Simulation summary

Compound; Space group; Case; Functional; Remark; Result; experiment
tetragonal Au2YSi2; I4/mmm, tetragonal; +2.25% shear deformation between [110] and [001]; PET-MAD-S 1.6 (machine-learned potential); -; lowest zone-centre optic mode frequency (negative when imaginary) 36.85 cm^-1; -
tetragonal Ir2NiNb; P4/mmm, tetragonal; -; r2SCAN; -; "Nb-site Vzz -3.06 ×10²¹ V/m²; electric field gradient asymmetry η at the niobium nucleus 0.00; Nb NQCC (absolute value) 23.6 MHz; highest nuclear quadrupole resonance frequency of niobium 3.94 MHz; Ni-site Vzz 0.13 ×10²¹ V/m²; electric field gradient asymmetry η at the nickel nucleus 0.00"; -
trigonal Zn2NaK3F8; P-3m1, trigonal; -; r2SCAN; -; calculated smallest direct band-gap energy Eg,dir 5.50 eV; -
orthorhombic PtAu2; Immm, orthorhombic; -; HSE06; -; lowest zone-centre optic mode frequency (negative when imaginary) 82.29 cm^-1; -
SrLaFeRuO6; Pc; -; r2SCAN+U; Some of its fitted couplings may be false, so none of these values can be relied on; "antiferromagnetic ordering temperature 154 K; MFA critical temperature Tc 215 K; Weiss temperature -11 K; magnon band width 68 meV; spin-wave velocity along the fastest direction 8.7 km s⁻¹; minimum spin-wave velocity 6.7 km s⁻¹"; -
trigonal Ca2SrP2; P-3m1, trigonal; interstitial P; r2SCAN+rVV10 with HSE06 band edges; further charges may be stable; "charge-state transition level (3+/2+) referenced to the VBM 0.04 eV; charge-state transition level (3+/2+) under the CBM 2.28 eV; charge-state transition level (2+/+) referenced to the VBM 0.33 eV; charge-state transition level (2+/+) under the CBM 1.99 eV; charge-state transition level (+/−) referenced to the VBM 1.15 eV; charge-state transition level (+/−) under the CBM 1.17 eV"; -
rhombohedral U3MgK2O11; R-3c, rhombohedral; -; r2SCAN; -; "n(K 3p) per atom summed over filled states 6.0; VBM-referenced center of mass of the occupied K 3p partial DOS -11.71 eV; n(U 6d) per atom summed over filled states 1.7; VBM-referenced center of mass of the occupied U 6d partial DOS -3.51 eV; n(U 5f) per atom summed over filled states 2.5; VBM-referenced center of mass of the occupied U 5f partial DOS -2.07 eV"; -
orthorhombic OsPaSb3; Pbcm, orthorhombic; -; r2SCAN; -; magnetic moment per atom 0.0 μB/atom; -
tetragonal CoFe2Ge; P4/mmm, tetragonal; -; r2SCAN; -; "resistivity–mean free path product along the worst axis 8.49 ×10⁻¹⁶ Ω m²; spin polarisation of the current 59 %"; -
orthorhombic VK2As2; Ibam, orthorhombic; at a temperature of 300 K; r2SCAN+rVV10; -; "cubic force at classical thermal amplitudes (% of harmonic) 21; four-phonon scattering as a percentage of all scattering of heat-carrying phonons 11; wave-like tunneling share of κL in percent 5"; -
tetragonal SnMg2La5; I4/mmm, tetragonal; -; r2SCAN; -; resistivity–mean free path product along the worst axis 30.8 ×10⁻¹⁶ Ω m²; -
monoclinic ZnN6; P2_1/c, monoclinic; -; r2SCAN+D3(BJ); "doubtful: the differences between the cells may be largely numerical noise or rounding; without LO-TO splitting"; ω_max(Γ) 2283 cm^-1; -
orthorhombic IrFe5; Cmmm, orthorhombic; -; r2SCAN; -; "net magnetization 2.30 T; spin polarisation P(EF) -44 %"; -
Ga7AlTe2Se6; P3m1; -1% uniaxial strain along [1-100]; AK13; -; reciprocal of the direction-averaged inverse hole effective mass 0.456 mₑ; -
amorphous SiO2; -; Ga on Si's site, mean over sites; HSE06; "this method failed its lab check; a learned potential made the glass; HSE06 spreads holes too much in silica; often metastable"; "charge-state transition level (−/2−) referenced to the VBM 8.80 eV; charge-state transition level (−/2−) under the CBM -1.30 eV"; -
Pd8In2Ga; Immm; -; r2SCAN; -; "real part of the dielectric function at 633 nm -9.1; ε2 at 633 nm 17"; -
amorphous Y2O3; -; interstitial B, mean over sites; HSE06; "this method missed its lab check; a learned potential made the glass"; "vertical charge transition level above the VBM, charge +1 to +2 1.28 eV; EC − Et, vertical transition +1 → +2 3.92 eV"; -
Au5Bi; P2/m; -; WC; -; volume 19 Å³/atom; -
ReTe2; P-1; -; r2SCAN+rVV10 shifted to the HSE06 gap; -; "refractive index at 589 nm normal to the ab plane 3.81; refractive index n at 20° from [010] (λ = 589 nm) 4.92; refractive index at 589 nm in a direction 9° from the a axis 5.23"; -
wolframite-type nickel(II) tungstate; -; -; r2SCAN+DMFT at 600 K, paramagnetic; -; "largest equal-time local moment along one axis in DMFT 1.90 Bohr magnetons; largest long-lived local moment along one axis in paramagnetic DMFT 1.85 Bohr magnetons; PM-phase electronic gap within DMFT 3.61 eV"; band gap = 3.0 eV (monoclinic wolframite, powder, 300 K, optical absorption)
Ga3Co4V; -; (100) slab, film thickness ~8 Å, {110}-oriented with respect to the parent cubic axes; PBEsol; -; "mean density of states in a window of roughly ±0.2 eV centred on EF 0.668 states/eV per atom; largest atomic spin magnetic moment 0.000 Bohr magnetons"; -
tetragonal Zn2GeSiN4; I-4, tetragonal; -; r2SCAN; -; "average phonon frequency of the Zn atoms 190 cm^-1; average phonon frequency of the Ge atoms 285 cm^-1; average phonon frequency of the Si atoms 524 cm^-1; average phonon frequency of the N atoms 621 cm^-1"; -
trigonal Zn3AgCa2As4; P-3m1, trigonal; -; r2SCAN; -; volume 21 Å³/atom; -
V3WCN2; Imm2; -; r2SCAN; -; "optical reflectance for 589 nm light 62.02 %; real refractive index (589 nm) 3.616; k at 589 nm 4.096; real refractive index (193 nm) 1.700; k at 193 nm 2.107"; -